Computed values

formula & symmetry & case & functional & remark & result & observed \\
\hline
C18H15IF3NO & P1 & - & rVV10 & doubtful: the cell isn't fully relaxed & theoretical Eg^dir 3.200 eV & - \\
Rb2SSb2SeTe2 & #1 & - & DD-RSH-CAM & - & theoretical Eg^dir 2.234 eV & - \\
C & Fd-3m & - & HISS & - & theoretical Eg^dir 7.865 eV & smallest direct gap 7.3 eV (diamond) \\
AgCl6Cs2Sc & #225 & - & BEEF-vdW & - & theoretical Eg^dir 3.482 eV & - \\
sphalerite TeZn & - & shear strain of +3% between the [110] and [001] directions & HSE06 & - & theoretical Eg^dir 2.122 eV & unstrained TeZn (cubic, F-43m): band gap 2.28 eV (300 K, direct) \\
BSe & R-3m & +2% biaxial strain in the (0001) plane, other dimensions held & HSE06+D3(BJ) & - & theoretical Eg^dir 3.717 eV & - \\
As4Se5 & #11 & at a pressure of 3 GPa & HSE06+D3(BJ) & - & theoretical Eg^dir 1.717 eV & - \\
ordered SnTe0.25S1.75 & #156 & - & GW (G₀W₀@r2SCAN) & - & theoretical Eg^dir 1.822 eV & - \\
tetragonal PdO & P42/mmc & +2% uniaxial strain along [001] & HSE06 & - & theoretical Eg^dir 0.874 eV; strain energy Es 4.014 meV/atom; axial stress under uniaxial loading (tensile positive) 5.088 GPa & unstrained PdO (P42/mmc): optical gap 0.8 eV (298 K, Kramers-Kronig analysis) \\
AlGaTe2 & Cm & - & rVV10 & - & theoretical Eg^dir 0.558 eV & - \\
LuSb2O4Cl & P4/mmm & +1.6% biaxial strain in the (100) plane & HSE06 & - & theoretical Eg^dir 2.519 eV & - \\
O4Sc2Sr & #40 & +1% equibiaxial strain in (010) & HSE06 & - & theoretical Eg^dir 5.025 eV & - \\
CsKNa2Te2 & #99 & +2.4% biaxial strain parallel to (110), zero out-of-plane strain & rSCAN & - & theoretical Eg^dir 2.272 eV & - \\
HfGe2TiO8 & Cmm2 & - & LDA & - & theoretical Eg^dir 1.766 eV & - \\
rock-salt CdS & Fm-3m & +2.4% biaxial strain in the (111) plane & revM11 & - & theoretical Eg^dir 7.273 eV & unstrained CdS (wurtzite, P63mc): band gap 2.42 eV (at Γ) \\
Mg2CdZnTe4 & Cm & +1.5% uniaxial strain along [010] & HSE06 & - & theoretical Eg^dir 2.283 eV & - \\
SnGe5S2Te4 & Cm & +2% uniaxial strain along [100] & GLLB-SC & - & theoretical Eg^dir 0.699 eV & - \\
ordered Ga0.25Al0.75N & #115 & -2.4% equibiaxial strain in (001) & OFR2 & - & theoretical Eg^dir 3.496 eV & Ga0.25Al0.75N (alloy, P63mc): band gap 5.2 eV (film, doped, 295 K, photoluminescence) \\
BiInO4 & #63 & constrained to the InVO4 lattice & r2SCAN & - & theoretical Eg^dir 0.538 eV & - \\
M-O4TaY & #15 & - & HSE06 & - & theoretical Eg^dir 5.914 eV & optical gap 5.0 eV (single crystal, absorption edge from Tauc plots of polarized transmittance) \\
As2S3 & #62 & - & MN15 & - & theoretical Eg^dir 3.188 eV & As2S3 (phase not stated): smallest direct gap 2.9 eV (single crystal, optical absorption and reflectivity) \\
Sc4In3N7 & R3m & - & LDA & - & theoretical Eg^dir 1.247 eV & - \\
coesite (O2Si) & #15 & -1.2% equibiaxial strain in (100) & HSE06 & - & theoretical Eg^dir 8.080 eV & unstrained O2Si (P42/mnm): optical gap 8.75 eV (single crystal, 290 K, optical absorption threshold) \\
Au2F8LiNa & #12 & +2.4% equibiaxial strain in (001) & vdW-DF-cx & - & theoretical Eg^dir 2.365 eV & - \\